With r2SCAN meta-GGA, we obtain for Sc3OsAl3Si2 (scandium osmium aluminum silicide) (P-62m, hexagonal) a mean atomic volume of 17.1 Å3/atom. With r2SCAN+rVV10, we obtain for Sc(NH3)2Br3 (P-1, triclinic) a mean atomic volume of 15.0 Å3/atom. Experimentally, Sc(NH3)2Br3 (P-1) has a volume of 15.60 Å³/atom (293 K, diffraction). With PET-OMat-S (machine-learned potential), we obtain for B2 AgSc (Pm-3m) (-0.5% biaxial strain in the (001) plane) a mean atomic volume of 20.3 Å3/atom. In the lab, unstrained AgSc (Pm-3m) shows a volume of 19.86 Å³/atom (diffraction). Calculations on Ga3SbN3As (P3m1, trigonal) with DFT (PBEsol) yield a mean atomic volume of 14.5 Å3/atom. Calculations on FeCu3Al6 (P-3m1) with r2SCAN meta-GGA yield a mean atomic volume of 14.3 Å3/atom. With r2SCAN meta-GGA, we obtain for Pb3HgSSe3 (Pm) a mean atomic volume of 33.5 Å3/atom. Calculations on Cu3Hg2I7 (copper mercury iodide) (C222_1, orthorhombic) with r2SCAN+rVV10 yield a mean atomic volume of 33.1 Å3/atom. Calculations on Mg2C (Fm-3m) (+2% uniaxial strain along [111]) with HSE06 hybrid DFT yield a mean atomic volume of 13.3 Å3/atom. With r2SCAN meta-GGA, we obtain for Rb4CuHg3F12 (rubidium copper mercury fluoride) (I4/mmm, tetragonal) a mean atomic volume of 17.7 Å3/atom. With r2SCAN meta-GGA, we obtain for Zr15TiO32 (zirconium titanium oxide) (P1, triclinic) a mean atomic volume of 11.7 Å3/atom. With DFT (PBEsol), we obtain for PtPd2Cu9 (P4/mmm) a mean atomic volume of 12.3 Å3/atom. Calculations on intermetallic CuAl (P2/m, monoclinic) with rev-vdW-DF2 yield a mean atomic volume of 13.5 Å3/atom. When CuAl (C2/m) is measured, the volume is 14.03 Å³/atom (diffraction).